Calculated properties

| formula | space group | system | functional | remark | result | measured |
|---|---|---|---|---|---|---|
| Cs2BaNpO5 | Immm | - | r2SCAN+U | - | electrons per atom (filled shells, Cs 5p) 5.9; band centre from the valence band top (filled shells, Cs 5p) -7.75 eV; electrons per atom (filled shells, Ba 5p) 5.9; band centre from the valence band top (filled shells, Ba 5p) -11.66 eV; electrons per atom (filled shells, Np 6d) 1.8; band centre from the valence band top (filled shells, Np 6d) -2.97 eV | - |
| As2O9Zn4 | P21/c | As antisite on the Zn site, site 4e at 0.4 0.02 0.85, in the growth that favours it most | r2SCAN with HSE06 band edges | further charges may be stable | formation energy with Fermi level at valence band top (charge +1) -0.88 eV | - |
| H10K4Mg3 | I4/mmm | - | DFT-r2SCAN | - | electrons per atom (filled shells, K 3p) 6.0; band centre from the valence band top (filled shells, K 3p) -12.87 eV; electrons per atom (filled shells, H 1s) 1.6; band centre from the valence band top (filled shells, H 1s) -1.66 eV | - |
| GaMg2MnN4 | Pmn21 | - | DFT-r2SCAN | - | mean Bader basin volume (Mg) 5.2 Å³; mean Bader basin volume (Mn) 8.1 Å³; mean Bader basin volume (Ga) 9.7 Å³; mean Bader basin volume (N) 16.3 Å³ | - |
| Sr3As2 (tristrontium diarsenide) | P-3m1 | - | DFT-HSE06 | - | calculated band gap 1.12 eV | - |
| C3H10N9NaO5 | Pc | - | r2SCAN+rVV10 | - | energy above hull 256 meV/atom; cohesive energy 4.20 eV/atom; density 1.79 g/cm³ | - |
| IrLiSiZr | F-43m | - | MACE-MPA-0 (machine-learned potential) | - | energy of formation -0.78 eV per atom | - |
| NaAuSnSe2 | P2/c | - | DFT-HSE06 | - | calculated band gap 1.05 eV | - |
| Ca2Cu3Ge2 | C2/m | - | DFT-r2SCAN | - | field gradient Vzz (Ca) 1.56 ×10²¹ V/m²; field gradient's asymmetry (Ca) 0.19; quadrupole coupling size (Ca) 1.54 MHz; highest NQR line (Ca) 0.329 MHz; field gradient Vzz (Ge) 11.3 ×10²¹ V/m²; field gradient's asymmetry (Ge) 0.74 | - |
| B4NiPr | I4/mmm | - | DFT-r2SCAN | - | bulk modulus 188 GPa | - |
| Zr5Ru6Al | Immm | - | DFT-r2SCAN | - | absorption of a small sphere in water (400 to 700 nm) 8.8 μm²/μm³; absorption of a small sphere in water (700 to 1350 nm) 3.7 μm²/μm³ | - |
| GaMg2Pd2 | Immm | - | DFT-r2SCAN | - | elastic constant (C11) 175 GPa; elastic constant (C12) 86.8 GPa; elastic constant (C13) 64.3 GPa; elastic constant (C22) 210 GPa; elastic constant (C23) 46.3 GPa; elastic constant (C33) 106 GPa | - |
| Hf2MgO5 | Cmcm | at 300 K | DFT-r2SCAN | - | lattice thermal conductivity (a) 13 W/(m K); lattice thermal conductivity (b) 9.1 W/(m K); lattice thermal conductivity (c) 12 W/(m K) | - |
| SnGeSi4 | P3m1 | -0.8% uniaxial strain along [0001] | DFT-PBEsol | without LO-TO splitting | top optical phonon 484 cm⁻¹ | - |
| Mn6NaO24P7 | P21/m | - | r2SCAN+U | - | mean electron mass 0.51 electron masses | - |
| Br4Na2Zn | Pnma | at 300 K | r2SCAN+rVV10 | - | cubic forces at classical thermal displacements percent of harmonic 30; four phonon percent of heat carrying phonons scattering 20; tunnelling percent of conductivity 23 | - |
| Ag3Mg3Pd2 | P-62m | - | SevenNet-0 (machine-learned potential) | - | elastic constant C44 21.92 GPa; Poisson's ratio (Hill average) 0.358; longitudinal speed of sound in a polycrystal 3.892 km/s; transverse speed of sound in a polycrystal 1.830 km/s; elastic Debye temperature 234.4 K | - |
| chalcopyrite MgSiP2 | I-42d | - | rVV10 | - | volume 21.3 Å³ per atom | volume = 20.65 Å³/atom (diffraction) |
| Li2MgCdN2 | R3m | on the lattice of Li2MgZnN2 | DFT (LDA) | - | calculated band gap 0.99 eV | - |
| AgLa2OP2 | C2/m | - | DFT-PBEsol | doubtful: the gap is so narrow that the bands may be crossed or inverted | calculated smallest direct gap 0.177 eV | - |
| C10H8CdN2O2S2 | P21/c | - | r2SCAN+rVV10 | - | hole mass (at 4° from a) 0.55 m_e; hole mass (at 4° from the normal to the ab plane) 4.3 m_e | - |
| AlB2-type niobium diboride | P6/mmm | +1.2% biaxial strain in the (10-10) plane | PBEsol+DMFT | - | largest lasting moment of a d shell in the paramagnet 0.000 μB; largest instantaneous moment of a d shell 1.679 μB; mass enhancement of the quasiparticles 1.067 | - |
| Mn0.214Mg0.786V2O6 | C2/m | random substitutional alloy | r2SCAN+U | - | energy of formation -2.49 eV per atom | - |
| AuPtRhTi | I-4m2 | - | DFT-r2SCAN | - | energy of formation -0.65 eV per atom | - |